formula  space group  system  method  remark  result  expt.
PbNa₂GeBr₆  R3  -  r²SCAN+rVV10  -  minimum germanium–bromine bond distance d_min 2.78 Å; minimum sodium–bromine bond distance d_min 2.88 Å; minimum lead–bromine bond distance d_min 3.01 Å  -
CrAmCmHfO₆  F4̄3m  -  HSE  -  theoretical smallest direct gap 1.52 eV  -
GaRh₅Mg₂B₂  P4/mbm  -  r²SCAN  -  stiffness matrix element C11 320 GPa; stiffness matrix element C12 140 GPa; stiffness matrix element C13 119 GPa; stiffness matrix element C33 405 GPa; stiffness matrix element C44 91.5 GPa; stiffness matrix element C66 99.5 GPa  -
Ga₂CaS₄  Cccm  at 300 K  r²SCAN  -  lattice thermal conductivity (k_L) 3.1 W/mK; isotope-pure lattice thermal conductivity (LTC) 3.1 W/mK; phonon thermal conductivity for a grain size of 100 nm 2.3 W/mK; lattice contribution to the thermal diffusivity 1.8 mm²/s; constant-volume volumetric heat capacity ρc_v 1.68 MJ/(m³ K); mode-heat-capacity-weighted average anharmonic linewidth as a percentage of frequency 2.3  -
chalcopyrite SnCdAs₂  -  -  vdW-DF2  -  bulk elastic modulus 37 GPa  -
epsilon-FeO(OH)  Pmn21  -  HSE  -  theoretical smallest direct gap 3.24 eV  -
Cu₃BaS₃  R3̄  -  r²SCAN  -  mean Bader basin volume V_Bader of Ba 26.1 Å^3; mean Bader basin volume V_Bader of Cu 13.3 Å^3; mean Bader basin volume V_Bader of S 25.3 Å^3  -
SnGa₆Cu₃Ca₃Si₂  C2  -  PET-OMAD-S (machine-learned potential)  -  E_form -0.37 eV atom⁻¹  -
ZnMg₃O₄  P4̄3m  Mg-site Li (Li_Mg), in the growth that favours it most  r²SCAN with HSE06 band edges  further charges may be stable  formation energy ΔE_f with the Fermi level at the center of the bandgap 0.83 eV  -
BaSrTi2O6  P4/mmm  -  r²SCAN+rVV10  -  average volume per atom 12.3 Å^3/atom  -
NpMnZn₂O₆  R3̄  -  r²SCAN+U  -  Mn spin moment magnitude (with SOC) 4.10 μ_B; Np spin moment magnitude (with SOC) 1.24 μ_B; net μ_spin (SOC) 5.93 μB per formula unit  -
GeTa₂O₆  Cc  -  r²SCAN  signs depend on the cell's orientation  e11 component of the piezoelectric stress tensor 0.81 C/m2; e12 component of the piezoelectric stress tensor 0.46 C/m2; e13 component of the piezoelectric stress tensor 0.64 C/m2; e15 component of the piezoelectric stress tensor 0.34 C/m2; e24 component of the piezoelectric stress tensor 1.04 C/m2; e26 component of the piezoelectric stress tensor 0.16 C/m2  -
half-Heusler PtScSb  -  at 600 K  r²SCAN  -  frequency at which the normalised accumulated lattice thermal conductivity for 100 nm crystallites reaches 50% 64 1/cm; frequency at which the normalised accumulated lattice thermal conductivity for 100 nm crystallites reaches 90% 137 1/cm  -
(C₂H₆)(CH₄)(HCl)₂(PCl₂F)  P1̄  -  HSE  -  theoretical smallest direct gap 5.92 eV  -
Bi₂Fe₀.₅Al₃.₅O₉  Pbam  random solid solution  r²SCAN+U  -  E_form -2.60 eV atom⁻¹  -
β-V₂O₅  -  -  HSE06+D3(BJ)  -  lowest optical-branch frequency at the BZ center (negative for an imaginary mode) 93.83 1/cm  -
NbKCsF₆  P3̄1c  -  r²SCAN  -  minimum niobium–fluorine bond distance d_min 1.99 Å; minimum potassium–fluorine bond distance d_min 2.64 Å; minimum cesium–fluorine bond distance d_min 3.01 Å  -
PtLa₆P₂Se₃  C2/m  -  r²SCAN+rVV10  -  (ρλ)_max (worst transport axis) 55.9 ×10⁻¹⁶ Ω m²; current spin polarization 8 %  -
LaPd2Ga3  P6/mmm  -  r²SCAN  -  plasma frequency ω_p 5.7 eV; r.m.s. band velocity at the Fermi level 0.78 ×10⁶ m/s; D(E_F) including both spins 0.37 per eV per atom; total e–ph coupling constant 0.53; transport e-ph coupling strength (λ_tr) 0.54; energy below which phonons contribute 50% of the transport coupling constant λ_tr 11 meV  -
Co₅Lu₃Ca₂C₅  P4₂  -  r²SCAN  -  G 62 GPa; Young's modulus (Y) 157 GPa  -
Sc₃Sb₂S  P3̄m1  -  Eliashberg theory (on r²SCAN's linear response, with PBEsol's spin-orbit correction)  -  Sommerfeld constant from r2SCAN with any spin-orbit coupling correction included 5.93 mJ/(mol K²); superconducting transition temperature from anisotropic Eliashberg theory in r2SCAN, including any correction for spin-orbit coupling 0.0 K; EPC constant λ (r2SCAN, SOC-corrected where applicable) 0.31; superconducting critical temperature T_c (isotropic Migdal–Eliashberg, r2SCAN, with any spin–orbit coupling correction) 0.0 K; twice the first moment of the Eliashberg function α²F(ω) 145 meV²; Allen-Dynes logarithmic average frequency ω_ln (r2SCAN, any SOC correction included) 19.2 meV  -
Co₃Mn  Fm3̄m  -  r²SCAN  -  maximum atomic magnetic moment μ_max 3.36 μ_B; J_s 2.30 T; abs(P(E_F)) 55 %; energy by which FM order is favored over the best competing order 218 meV per magnetic atom  Co0.75Mn0.25 (alloy, Fm-3m): ordered moment 0.6 μB (for Co, average moment), saturation moment per atom 0.5 μB (magnetisation)
Pu₂AgRb₃Se₆  C2/m  -  r²SCAN+rVV10  -  Bader partial charge averaged over Rb sites 0.78 e; Bader partial charge averaged over Ag sites 0.44 e; Bader partial charge averaged over Pu sites 1.85 e; Bader partial charge averaged over Se sites -1.08 e  -
ZnMg₈  I4/mmm  -  r²SCAN  -  colour parameter L* 97; CIELAB red-green coordinate a* 0.00; b* coordinate in CIELAB colour space 0.00; C*_ab 0.00  -
Y₂CaO₄  Cmcm  Y antisite on the Ca site (Y_Ca)  DD-RSH-CAM  further charges may be stable  (+1/0) thermodynamic transition level above the valence band edge 6.16 eV; (+1/0) thermodynamic transition level below the conduction band edge 0.02 eV  -
Sn₃Ga₂Dy₃  P6̄2m  -  r²SCAN  -  density 8.38 g/cm^3; DOS at the Fermi level 0.32 per eV per atom  -
HfZrO4  Pc  Al on Hf's site next to W on Hf's site, an ordered alloy  r²SCAN  some electrons of Al_Hf–W_Hf(-4) may be the host's own; Al_Hf–W_Hf(-4) may not be converged; some electrons of W_Hf(-3) may be the host's own  binding energy ((Al_Hf–W_Hf)⁻⁴ formed from Al_Hf⁻¹ + W_Hf⁻³, > 0 is attractive) -0.18 eV  -
GaNi₂Y₂  C2/c  -  r²SCAN  -  colour parameter L* 79; CIELAB red-green coordinate a* 2; b* coordinate in CIELAB colour space 1; C*_ab 3  -
TaNi8  I4/mmm  -  r²SCAN+SOC  -  Ta orbital magnetic moment (spin quantization axis along a) -0.006 μ_B  -
La₃NTeSe  P2₁/m  -  r²SCAN+rVV10  metallic, and in good metals electrons carry most of the heat  K/G 1.74; longitudinal sound velocity 3.82 km/s; v_t 2.18 km/s; average sound velocity 2.42 km/s; Debye temperature 231 K; glass limit of κ_lat 0.47 W/mK  -
Cu₃MoTi₃  R3m  -  r²SCAN  -  DOS within ~0.2 eV of E_F 0.844 states/eV per atom  -
PdKCsGe₂  P6̄m2  -  B3LYP  -  lowest optical-branch frequency at the BZ center (negative for an imaginary mode) 18.29 1/cm  -